First-principles data

formula & symmetry & observed & method & result \\
\hline
U4Ru7As6 & Im-3m & volume = 16.85 Å³/atom (diffraction) & r2SCAN meta-GGA & V/N 17.1 A^3/atom \\
Zr4N2TeSe & P-6m2 & - & r2SCAN meta-GGA & resistivity ρ at 300 K 35.0 μΩ-cm \\
CsSnF3 & Pnma & - & r2SCAN meta-GGA & Cs 5p orbital occupancy per atom 5.9; occupied Cs 5p band center relative to the valence band maximum -6.70 eV; Sn 5s orbital occupancy per atom 1.6; occupied Sn 5s band center relative to the valence band maximum -3.20 eV; Sn 5p orbital occupancy per atom 1.0; occupied Sn 5p band center relative to the valence band maximum -2.89 eV \\
monoclinic Na3Cd2TcO6 & C2/m, No. 12 & - & HSE06 hybrid DFT & computed bandgap 1.62 eV \\
TiP4 & C2/c & - & r2SCAN meta-GGA & logarithmic derivative of the magnetic moment with respect to volume 4.85; modulus of hydrostatic compression 90.5 GPa \\
orthorhombic Tl2PtBr2Cl2 & Pmm2, No. 25 & - & r2SCAN+rVV10 & energy above the convex hull 48 meV atom⁻¹; energy of cohesion 3.16 eV per atom; mass per unit volume 6.32 g/cm³; E_form (SOC) -0.758 eV per atom \\
MgZn7O8 & P3m1 & - & AMSET without the carriers' screening of phonons (r2SCAN's bands fitted to HSE06's, with spin-orbit coupling) & hole mobility at 900 K (AMSET) 1 cm²/(V s); AMSET-calculated p-type power factor maximized over carrier concentration at 900 K 6.7 μW/(cm K²); Seebeck coefficient calculated with AMSET at 900 K and a hole concentration of 10¹⁹ cm⁻³ 586 μV K⁻¹; p-type zT_max at 900 K for an assumed κ_lat 0.48; second-best-axis μp at 900 K computed with AMSET 1 cm²/(V s); polar optical phonon scattering rate of holes in the pure crystal at 900 K 580.4 per ps \\
NbSi2(0001)/AsS2(100) & - & - & r2SCAN+rVV10 & minimum distance across the interface d_min 2.19 Å; interfacial dipole -0.58 eV \\
AlGaN2(000-1) contacted by CuS2 & - & - & r2SCAN meta-GGA & interfacial energy 1.00 J m-2 \\
tetragonal Rh4ZnAl3 & I4/mmm, No. 139 & - & r2SCAN meta-GGA & ρλ along the worst axis 20.9 ×10⁻¹⁶ Ω m² \\
trigonal KYMgBr6 & P-31c, No. 163 & - & r2SCAN+rVV10 & rigidity modulus 7.6 GPa; Young modulus 20.0 GPa; ν 0.31; mass per unit volume 3.51 g/cm³; modulus of hydrostatic compression 15.7 GPa; universal anisotropic index 2.0 \\
monoclinic Hf4RhPd3 & Pm, No. 6 & - & r2SCAN meta-GGA & formation enthalpy -0.74 eV per atom \\
tetragonal Mg2SnBi & P4/mmm, No. 123 & - & r2SCAN+rVV10 & ε″ (interband, 3 eV) 10; ε″ (interband, 5 eV) 3.5 \\
monoclinic Pd4AuBi & C2/m, No. 12 & - & r2SCAN meta-GGA & Pd 4d orbital occupancy per atom 9.4; centre of gravity of the occupied Pd 4d states with respect to the Fermi energy -2.49 eV; Au 5d orbital occupancy per atom 9.7; centre of gravity of the occupied Au 5d states with respect to the Fermi energy -4.41 eV; Bi 6s orbital occupancy per atom 1.7; centre of gravity of the occupied Bi 6s states with respect to the Fermi energy -11.37 eV \\
monoclinic K6Au2I3Cl & C2/m, No. 12 & - & r2SCAN+rVV10 & formation enthalpy -1.26 eV per atom \\
tetragonal PdAuZn5 & P4/mmm, No. 123 & - & r2SCAN meta-GGA & average volume of palladium atoms by Bader partitioning 19.2 Å^3; average volume of gold atoms by Bader partitioning 22.9 Å^3; average volume of zinc atoms by Bader partitioning 13.7 Å^3 \\